Simulation summary

## stibnite antimony sulfide (#62), B_Sb (3-fold site), substituted fraction x = 1/24
r²SCAN+D3(BJ) results
calculated widest gap near the Fermi level: 1.510 eV
calculated gap between filled and empty levels: 1.510 eV
expt.: undoped Sb2S3 (Pnma): band gap = 1.7 eV (0 K)

## Cs3MnI5 (I4/mcm)
DFT-HSE06 results
calculated widest gap near the Fermi level: 4.357 eV
calculated gap between filled and empty levels: 4.357 eV
largest spin moment on one atom: 4.612 μB

## rhombohedral LiFeO3 (#148)
DFT-HSE06 results
calculated widest gap near the Fermi level: 2.559 eV
calculated gap between filled and empty levels: 2.559 eV
largest spin moment on one atom: 2.758 μB

## rhombohedral Mg5ZnO6 (#146), In_Mg (site 3 of 3), substituted fraction x = 1/20
DFT (LDA) results
calculated widest gap near the Fermi level: 2.417 eV
calculated gap between filled and empty levels: 0.000 eV

## roquesite (copper indium sulfide)
r²SCANh results
calculated widest gap near the Fermi level: 1.095 eV
calculated gap between filled and empty levels: 1.095 eV
expt.: band gap = 1.5 eV (chalcopyrite)

## monoclinic Ti3Ni4Si4 (#12), Hf_Ti (6-fold site), substituted fraction x = 1/9
PBE0 results
remark: doubtful
calculated widest gap near the Fermi level: 0.467 eV
calculated gap between filled and empty levels: 0.467 eV

## orthorhombic MgScCrS4 (#74)
HISS results
calculated widest gap near the Fermi level: 2.758 eV
calculated gap between filled and empty levels: 2.758 eV
largest spin moment on one atom: 3.008 μB

## monoclinic AlBrI2 (#8), neutral I_Br, calculated in a cell of 36 atoms
DD-PBE0 results
calculated widest gap near the Fermi level: 4.443 eV
calculated gap between filled and empty levels: 4.443 eV

## Na2FeBr4 (Cmmm), Cl substituting for Br (5-fold site), 12.5% Cl
DFT-HSE06 results
remark: doubtful: the cells may be in different spin or electronic states, so their differences needn't come from the stated change
calculated widest gap near the Fermi level: 3.732 eV
calculated gap between filled and empty levels: 3.732 eV

## tetragonal Sn2TiO4 (#135), P_Sn, substituted fraction x = 1/8
DFT-HSE06 results
remark: doubtful: the cells may be in different spin or electronic states, so their differences needn't come from the stated change
calculated widest gap near the Fermi level: 0.503 eV
net spin moment of the cell: 0.000 μB
largest spin moment on one atom: 0.227 μB
expt.: undoped Sn2TiO4 (P42/mbc): band gap = 1.5 eV (powder, surface photovoltage spectroscopy)

## trigonal ordered In0.625Ga0.25Al0.125N (#156)
DD-r²SCANH results
calculated widest gap near the Fermi level: 1.389 eV
calculated gap between filled and empty levels: 1.389 eV

## rhombohedral ordered PbS0.5Se0.25Te0.25 (#166)
rVV10 results
calculated widest gap near the Fermi level: 0.427 eV
calculated gap between filled and empty levels: 0.427 eV

## orthorhombic ordered HfSn0.5Ge0.5O4 (#35), Ga_Sn, substituted fraction x = 1/4
DFT-HSE06 results
calculated widest gap near the Fermi level: 4.284 eV
calculated gap between filled and empty levels: 0.000 eV

## monoclinic Ba2VPO7 (#8)
TASK results
calculated widest gap near the Fermi level: 4.126 eV
calculated gap between filled and empty levels: 4.126 eV

## monoclinic CuSO3 (#12), neutral Cu_i, calculated in a cell of 30 atoms
HSE06+D3(BJ) results
remark: doubtful: the run may have ended in a false, metastable or unconverged electronic or spin state
calculated widest gap near the Fermi level: 1.790 eV
calculated gap between filled and empty levels: 0.000 eV
net spin moment of the cell: 0.001 μB
largest spin moment on one atom: 0.657 μB

## NbVO5 (C2/m), Sn substituting for Nb, 1 in 6
DD-r²SCANH results
calculated widest gap near the Fermi level: 4.422 eV
calculated gap between filled and empty levels: 4.422 eV
net spin moment of the cell: 1 μB
largest spin moment on one atom: 0.641 μB

## βII-lithium manganese silicate, Fe_Mn, substituted fraction x = 1/4
DFT-HSE06 results
remark: doubtful
calculated widest gap near the Fermi level: 3.555 eV

## bixbyite indium(III) oxide (#206)
PBEsol0 results
calculated widest gap near the Fermi level: 3.392 eV
calculated gap between filled and empty levels: 3.392 eV
expt.: band gap = 2.9 eV (cubic bixbyite, indirect)

## TlGaO2 (Ima2)
DFT-HSE06 results
calculated widest gap near the Fermi level: 3.343 eV
calculated gap between filled and empty levels: 3.343 eV

## rhombohedral K3Ag3Sb2 (#166), neutral V_Sb, calculated in a cell of 32 atoms
DFT (LDA) results
calculated widest gap near the Fermi level: 0.976 eV
calculated gap between filled and empty levels: 0.000 eV

## rhombohedral PbSnS2 (#166), In_Sn, substituted fraction x = 1/7
DFT-HSE06 results
calculated widest gap near the Fermi level: 0.398 eV
calculated gap between filled and empty levels: 0.000 eV
expt.: undoped PbSnS2 (Pnma): optical gap = 1.05 eV

## monoclinic K2HgSeTe (#11), S_Se, substituted fraction x = 1/6
DD-r²SCANH results
calculated widest gap near the Fermi level: 2.088 eV
calculated gap between filled and empty levels: 2.088 eV

## tetragonal ordered K0.5Na0.5MgBi (#99)
DFT-PBEsol results
calculated widest gap near the Fermi level: 0.217 eV
calculated gap between filled and empty levels: 0.217 eV

## orthorhombic magnesium orthovanadate (#64), Ag_Mg (site 2 of 2), substituted fraction x = 1/6
DFT-HSE06 results
calculated widest gap near the Fermi level: 2.076 eV
calculated gap between filled and empty levels: 1.831 eV
net spin moment of the cell: 1 μB
largest spin moment on one atom: 0.535 μB
expt.: undoped Mg3V2O8 (Cmce): optical gap = 3.85 eV (fundamental absorption boundary, optical absorption)

## monoclinic BeZnSe2 (#8), neutral V_Be (site 2 of 2), calculated in a cell of 32 atoms
DFT-HSE06 results
remark: doubtful: the moment doesn't fit the electron count, so bands are partly filled on this k-mesh
calculated widest gap near the Fermi level: 3.046 eV
calculated gap between filled and empty levels: 0.000 eV
net spin moment of the cell: 1.75 μB
largest spin moment on one atom: 0.333 μB

## cristobalite-type germania (#92), neutral H_i, calculated in a cell of 24 atoms
DFT-HSE06 results
calculated widest gap near the Fermi level: 4.758 eV
calculated gap between filled and empty levels: 0.000 eV
expt.: undoped GeO2 (rutile, P42/mnm): optical gap = 5.35 eV (direct-allowed transition)

## ScNiNO (Pmmm), neutral O interstitial, 32-atom cell
r²SCAN+rVV10 results
calculated widest gap near the Fermi level: 0.754 eV
calculated gap between filled and empty levels: 0.754 eV

## M-type LuTaO4 (C2/c), Sb substituting for Lu, 1 in 4
DFT-HSE06 results
calculated widest gap near the Fermi level: 3.907 eV
calculated gap between filled and empty levels: 3.907 eV

## beta-ZnP2 (P21/c), Cl substituting for P (site 3 of 4), 1 in 16
AK13 results
calculated widest gap near the Fermi level: 1.347 eV
calculated gap between filled and empty levels: 1.347 eV
expt.: undoped ZnP2 (beta, monoclinic, P21/c): band gap = 1.6 eV (exciton optical spectroscopy)

## monoclinic Y6Sc6ON11 (#5), middle dopant pair
DFT-HSE06 results
calculated widest gap near the Fermi level: 1.002 eV
calculated gap between filled and empty levels: 0.000 eV

## monoclinic In4Al3As6Sb (#8)
N12-SX results
calculated widest gap near the Fermi level: 0.936 eV
calculated gap between filled and empty levels: 0.936 eV

## ZrPt2S3Se3 (P3m1), Te substituting for Se (site 2 of 3), 1 in 12
HSE06+D3(BJ) results
calculated widest gap near the Fermi level: 0.303 eV
calculated gap between filled and empty levels: 0.303 eV